compound  symmetry  case  functional  remark  result  measured
HfPtPdCu  I-4m2  neutral Pd-on-Pt antisite, 32-atom cell  GGA-PBEsol  -  mean density of states in a window of roughly ±0.4 eV centred on EF 0.352 states/eV per atom  -
rhombohedral Hf2InN  R-3m  oxygen incorporated on the nitrogen sublattice, 1 in 7  r²SCAN  -  mean density of states in a window of roughly ±0.4 eV centred on EF 0.376 states/eV per atom  -
tetragonal CaMg14Hf  P4/mmm  neutral magnesium vacancy (site 5 of 5), 32-atom cell  r²SCAN  -  mean density of states in a window of roughly ±0.4 eV centred on EF 0.538 states/eV per atom  -
AgGaSe2  Pmn21  -  HSE  -  mean density of states in a window of roughly ±0.4 eV centred on EF 0.031 states/eV per atom  -
tetragonal Y2Pd4Ga3Ge  P-4m2  neutral yttrium antisite on the palladium site (site 1 of 3), 30-atom cell  HSE  -  mean density of states in a window of roughly ±0.4 eV centred on EF 0.391 states/eV per atom  -
cubic Cu7Ge  Fm-3m  neutral germanium antisite on the copper site (next to 12 Cu), 32-atom cell  r2SCAN+SOC  -  mean density of states in a window of roughly ±0.4 eV centred on EF 0.293 states/eV per atom  -
triclinic HfTa2Nb5N8  P1  neutral nitrogen vacancy (site 2 of 8), 32-atom cell  GGA-PBEsol  doubtful: it relaxed to a cell whose proportions differ from the given one's by over 8%  mean density of states in a window of roughly ±0.4 eV centred on EF 0.289 states/eV per atom  -
tetragonal TiFeN  P4/nmm  spins 90° spiral  HSE  -  mean density of states in a window of roughly ±0.4 eV centred on EF 0.256 states/eV per atom; maximum site-projected spin moment 2.682 μ_B  -
tetragonal Nb14VPt  P4/mmm  neutral platinum antisite on the niobium site (site 2 of 5), 32-atom cell  r²SCAN  -  mean density of states in a window of roughly ±0.4 eV centred on EF 0.913 states/eV per atom  -
Ti3NbSiC2  Cmcm  -  GGA-PBEsol  -  mean density of states in a window of roughly ±0.4 eV centred on EF 0.415 states/eV per atom; VRH shear modulus G 121.0 GPa; polycrystalline Young's modulus (Hill) 303.6 GPa; Poisson's ratio from the Hill-averaged bulk and shear moduli 0.255; vL (polycrystal) 8.234 km s⁻¹; polycrystalline transverse sound velocity 4.722 km s⁻¹  -
orthorhombic RuW3O8  Immm  -  GGA-PBEsol  -  mean density of states in a window of roughly ±0.4 eV centred on EF 0.413 states/eV per atom; VRH shear modulus G 122.2 GPa; polycrystalline Young's modulus (Hill) 320.6 GPa; highest phonon frequency at q = 0 for the cell used in the calculation 850.9 cm-1; Poisson's ratio from the Hill-averaged bulk and shear moduli 0.312; vL (polycrystal) 6.714 km s⁻¹  -
monoclinic Zr2Ti2MoC4  Cm  -  r²SCAN  -  mean density of states in a window of roughly ±0.4 eV centred on EF 0.428 states/eV per atom; enthalpy of mixing ΔH_mix from the I4/m end members Ti4MoC4 and Zr4MoC4 56.02 meV/atom  -
monoclinic Ti3Nb2AlRu6  C2/m  -  revTPSS  -  mean density of states in a window of roughly ±0.4 eV centred on EF 0.445 states/eV per atom  -
tetragonal Sc2PN  P4/mmm  -  AM05  -  mean density of states in a window of roughly ±0.4 eV centred on EF 0.099 states/eV per atom  -
tetragonal CoNi4Si10  I4/m  -  vdW-DF-C09  -  mean density of states in a window of roughly ±0.4 eV centred on EF 0.224 states/eV per atom  -
Ga3AlNSbAs2  Pm  -  GGA-PBEsol  -  mean density of states in a window of roughly ±0.4 eV centred on EF 0.130 states/eV per atom; highest phonon frequency at q = 0 for the cell used in the calculation 520.3 cm-1; enthalpy of mixing ΔH_mix from the Pm end members Ga3AlNAs3 and Ga3AlNSb3 21.22 meV/atom  -
Cr3WB4  Pc  -1.2% biaxial strain in the (001) plane  r²SCAN  -  mean density of states in a window of roughly ±0.4 eV centred on EF 0.523 states/eV per atom; E_strained − E_unstrained 5.644 meV/atom; mean in-plane stress σ∥ (positive = tensile) -8.641 GPa  -
Sc2Rh5ZnB2  P4/mbm  Se substituting for B, 1 in 8  WC  -  mean density of states in a window of roughly ±0.4 eV centred on EF 0.355 states/eV per atom  -
orthorhombic HfNiPb  Pnma  -  GGA-PBEsol  -  mean density of states in a window of roughly ±0.4 eV centred on EF 0.583 states/eV per atom  -
SrAgSi  I-4m2  Au substituting for Ag, 1 in 10  HSE  -  mean density of states in a window of roughly ±0.4 eV centred on EF 0.458 states/eV per atom  -
tetragonal Cr2Pd9Sb  P4/mmm  neutral palladium vacancy (site 2 of 4), 24-atom cell  AM05  -  mean density of states in a window of roughly ±0.4 eV centred on EF 0.998 states/eV per atom; spin polarization near the Fermi level 49.86 %; total magnetic moment per cell 12.7 μ_B; maximum site-projected spin moment 3.107 μ_B  -
TaV3Ga2C2  P3m1  -  PBEsol+SOC  -  mean density of states in a window of roughly ±0.4 eV centred on EF 0.547 states/eV per atom  -
cubic FeAl  Pm-3m  -  GGA-PBEsol  -  mean density of states in a window of roughly ±0.4 eV centred on EF 1.161 states/eV per atom; spin polarization near the Fermi level -57.92 %; maximum site-projected spin moment 0.706 μ_B  ordered moment 0 μB (for Fe)
HfMoSi4C6  Pmm2  -  HSE12s  -  mean density of states in a window of roughly ±0.4 eV centred on EF 0.131 states/eV per atom  -
cubic Cu6SiO8  F-43m  -  GGA-PBEsol  -  mean density of states in a window of roughly ±0.4 eV centred on EF 0.564 states/eV per atom; spin polarization near the Fermi level 10.02 %; single-crystal elastic constant C11 29.83 GPa; single-crystal elastic constant C12 37.56 GPa; single-crystal elastic constant C44 9.14 GPa; maximum site-projected spin moment 0.456 μ_B  -
rhombohedral ScSnO2  R-3m  neutral tin vacancy, 28-atom cell  GGA-PBEsol  -  mean density of states in a window of roughly ±0.4 eV centred on EF 0.104 states/eV per atom  -
NiAu5Cu6  Cmmm  -  HSE  -  mean density of states in a window of roughly ±0.4 eV centred on EF 0.217 states/eV per atom  -
cubic PuTl3  Pm-3m  -  HSE03  -  mean density of states in a window of roughly ±0.4 eV centred on EF 1.011 states/eV per atom; maximum site-projected spin moment 5.343 μ_B  -
trigonal In8BiSb  P-3m1  1 + 1 superlattice  HSE  doubtful: differences from other cells or methods may come from unequal k-meshes, smearings or other settings  mean density of states in a window of roughly ±0.4 eV centred on EF 0.368 states/eV per atom  -
Ba3Sc2BiO9  P-3m1  neutral Ba vacancy (site 2 of 2), 30-atom cell  HSE  -  mean density of states in a window of roughly ±0.4 eV centred on EF 0.583 states/eV per atom  -
YAsTe  P4/nmm  neutral As vacancy, 48-atom cell  LDA  -  mean density of states in a window of roughly ±0.4 eV centred on EF 0.354 states/eV per atom  -
monoclinic Sr2ZnGa2  C2/m  -  HISS  -  mean density of states in a window of roughly ±0.4 eV centred on EF 0.479 states/eV per atom  -